According to r2SCAN, In8Sn (I4/mmm, tetragonal) has a Fermi-level density of states of 0.38 per eV per atom.
At the HLE17 level, 4Hc-tantalum(IV) selenide shows a calculated band gap of 0.0 eV. In the lab, TaSe2 (P63/mmc) shows a band gap of 0 eV (a metal, no gap).
According to r2SCAN+U, CuCo2(PO4)2 (P-1, triclinic) has a one-dimensional rms displacement of Cu atoms at 0 K of 0.042 Å, a one-dimensional rms displacement of Co atoms at 0 K of 0.042 Å, a one-dimensional rms displacement of P atoms at 0 K of 0.039 Å and a one-dimensional rms displacement of O atoms at 0 K of 0.056 Å.
According to r2SCAN+rVV10 shifted to the HSE06 gap, wurtzite cadmium(II) sulfide has a static index of refraction (electronic only) of 2.28, an optical permittivity ε_opt of 5.21, an index of refraction at 589 nm of 2.47, a birefringence Δn at long wavelengths of 0.007, a birefringence (λ = 589 nm) of 0.003 and a threshold energy for direct absorption of 1 per micrometer of 2.26 eV. When it is measured, the refractive index is 2.529 (wurtzite), the electronic permittivity is 5.23 and the size of the birefringence is 0.017 (single crystal, at 1400 nm).